Simulation summary

formula; space group; case; theory; remark; result; observed
TiNbFe4; F-43m; (100) surface, ending in half a plane of Ti over 2 Fe; r²SCAN; -; work function φ 4.0 eV; -
AlGa17Zn11; Cm; -; r²SCAN; -; density of states at the Fermi energy 0.30 per eV per atom; -
AgPrO; P4/nmm; -; HSE06; -; "density of states within about 0.2 eV of the Fermi energy 0.087 states/eV per atom; DOS spin polarization near EF -4.28 %; maximum spin magnetic moment on a single atom 1.887 μB"; -
AlSc8; I4/mmm; -; r²SCAN; -; E_form -0.1 eV/atom; -
V3Ta3Sb2; R32; -; r²SCAN; -; ρλ product along the least favorable axis 36.8 ×10⁻¹⁶ Ω m²; -
HfCe3K3Se8; R-3m; -; r²SCAN+rVV10; -; Ce atomic magnetic moment μ(Ce) 1.01 μB; -
NiAu2AlO6; C2/c; -; r²SCAN+U; -; "elastic constant C11 355 GPa; elastic constant C12 127 GPa; elastic constant C13 144 GPa; elastic constant C22 346 GPa; elastic constant C23 68.3 GPa; elastic constant C33 208 GPa"; -
PtNiCaSi2; I-4m2; -; r²SCAN; -; "hyperbolic bandwidth 0.00 eV; mean imaginary dielectric constant ε₂ due to interband transitions at wavelengths of 800 to 2500 nm 35"; -
C4H16N2O10; P-1; -; r²SCAN+rVV10; -; "occupation n_2p per N atom 3.8; N 2p-band center vs. VBM (occupied states) -7.41 eV"; -
R-3m AgInO2(01-12) on P63mc CdS(10-10); -; -; r²SCAN+rVV10; -; "work of separation (WoS) 0.99 J m-2; shortest film–substrate distance 2.30 Å; dipole-induced potential shift at the interface -0.59 eV"; -
amorphous As44Se56; -; -; r²SCAN+rVV10; a learned potential made the glass; "harmonic cV at 100 K 0.225 J/g·K; harmonic cV at 150 K 0.269 J/g·K; harmonic cV at 200 K 0.289 J/g·K; harmonic cV at 250 K 0.301 J/g·K; harmonic cV at 300 K 0.307 J/g·K; harmonic cV at 400 K 0.314 J/g·K"; -
K2CrOF5; Cmcm; -; r²SCAN+U and HSE06; -; "high-frequency dielectric constant ε∞ 2.20; lattice contribution to the static dielectric constant 3.54; index of refraction 1.48; optical anisotropy Δn 0.054; reflectivity below the band gap 0.038; electronic polarisability 9.22 Å³ per formula unit"; -
Rb3Ag2FeCl9; P-3m1; -; r²SCAN+U+rVV10; -; calculated band gap in the semiconducting spin channel 0.87 eV; -
CdCu2O4; I41/a; at 300 K; r²SCAN; -; "κph 9.1 W/(m K); isotopically pure κph 9.2 W/(m K); lattice thermal conductivity including grain-boundary scattering (100 nm grains) 5.7 W/(m K); lattice component of thermal diffusivity 3.1 mm²/s; CV/V 2.96 MJ/(m³ K); heat-capacity-weighted anharmonic linewidth (% of frequency) 1.5"; -
cubic Sc2O3; Ia-3; substitutional Al on the Sc site, site 8a at 0 0 0; r²SCAN with HSE06 band edges; -; "E(+/0) - E_VBM 0.67 eV; E_CBM - E(+/0) 5.02 eV"; -
BiAgCuF8; Cm; -1.5% uniaxial strain along [100]; HSE06; -; maximum spin magnetic moment on a single atom 0.810 μB; -
NbTaGe2As2; P4mm; -; r²SCAN; -; "elastic constant C11 269 GPa; elastic constant C12 93.7 GPa; elastic constant C13 77.3 GPa; elastic constant C33 348 GPa; elastic constant C44 84.6 GPa; elastic constant C66 125 GPa"; -
RhNi3As8; P2/m; -; r²SCAN; -; "ε″ (interband, 3 eV) 24; ε″ (interband, 5 eV) 8.8"; -
RbAlF4(001) [P4/mbm] with a NaF(100) [Fm-3m] overlayer; -; -; r²SCAN+rVV10; -; "work of separation (WoS) 0.146 J m-2; shortest film–substrate distance 3.10 Å; dipole-induced potential shift at the interface 0.368 eV"; -
SnHgAg2TeSe3; Cm; -; r²SCAN with spin–orbit coupling; The undoped crystal's own electrons and holes change the coefficient by 10 μV/K or more up to 10¹⁹ per cm³ at 300 K, up to 10²⁰ at 600 K and up to 10²⁰ at 900 K, and the second set's often at heavier doping and lower temperature too. Those values, of which some even have their sign reversed, hang on the gap, and on giving electrons and holes the same relaxation time. r2SCAN can close a real gap. HSE06 gives these bands a gap of 0.23 eV; "Seebeck coefficient S of the undoped material at 300 K along the principal axis of lowest conductivity -113 μV K⁻¹; Seebeck coefficient S of the undoped material at 600 K along the principal axis of lowest conductivity -117 μV K⁻¹; Seebeck coefficient S of the undoped material at 900 K along the principal axis of lowest conductivity -121 μV K⁻¹"; -
YNi2Si; Pnma; -; r²SCAN; -; E_form -0.7 eV/atom; -
SnCo2LaN; Cmcm; -; r²SCAN; -; "Vzz(La) -8.84 ×10²¹ V/m²; electric field gradient asymmetry η at the lanthanum nucleus 0.08; magnitude of e²qQ/h at the La site 44.0 MHz; frequency of the uppermost La NQR line 9.43 MHz; Vzz(Co) 5.18 ×10²¹ V/m²; electric field gradient asymmetry η at the cobalt nucleus 0.01"; -
Al3IrRh2; P4/mmm; -; r²SCAN; metallic, and in good metals electrons carry most of the heat; "electronic thermal conductivity κe at 300 K estimated using the Wiedemann-Franz law 150 W/(m K); bulk modulus divided by modulus of rigidity 1.87; longitudinal sound velocity vL 6.25 km/s; transverse wave speed cT 3.49 km/s; mean sound velocity vm 3.89 km/s; Debye temperature 489 K; minimum lattice thermal conductivity κ_min 1.3 W/(m K)"; -
PuCd2NaO6; R3; -; r²SCAN+U; -; E_form -1.9 eV/atom; -
SnMnZnF6; P-31c; -; r²SCAN+U; -; "density of states effective mass for electrons 0.38 m_0; electron effective density of states (Nc) at 300 K 5.8e+18 cm⁻³; energy separation to the next conduction band of the same spin 1.28 eV; spin splitting between the conduction band edges 0.21 eV; effective mass of holes 1.7 m_0; effective hole mass for density of states calculations 1.7 m_0"; -
TlBiTe2(10-14) [R-3m] with an Ag(100) [Fm-3m] overlayer; -; -; r²SCAN+rVV10; -; "shortest film–substrate distance 2.81 Å; dipole-induced potential shift at the interface 0.133 eV"; -
AgMgIrF6; P-31c; at 300 K; r²SCAN; -; "κph 1.9 W/(m K); isotopically pure κph 1.9 W/(m K); lattice thermal conductivity including grain-boundary scattering (100 nm grains) 1.6 W/(m K); lattice component of thermal diffusivity 0.77 mm²/s; CV/V 2.46 MJ/(m³ K); heat-capacity-weighted anharmonic linewidth (% of frequency) 3.1"; -
BaCu9Si4; I4/mcm; (001) surface; r²SCAN; -; surface energy per unit area 1.2 J m-2; -
NbIrSr2O6(110) slab; C2/m; -; r²SCAN; -; surface energy per unit area 1.6 J m-2; -
In6S7(101) [P21/m] with an InS(100) [Pnnm] overlayer, lattice match 2; -; -; r²SCAN+rVV10; -; "work of separation (WoS) 0.551 J m-2; shortest film–substrate distance 2.48 Å; dipole-induced potential shift at the interface 0.625 eV"; -
PbAlAgSe4; I-4; -; r²SCAN; -; E_form -0.5 eV/atom; -
LuSF; P4/nmm; -; r²SCAN; -; "mass density 8.169 g/cm^3; avg. NN distance rNN 2.517 Å; lattice parameter along the a axis 3.687 Å; cell length c 6.761 Å; average Lu-site bond length (4 nearest neighbors) 2.403 Å"; "a = 3.694, c = 6.808 Å (293 K, powder X-ray diffraction); LuSF (hexagonal β, P63/mmc): density 6.73 g/cm³ (X-ray density)"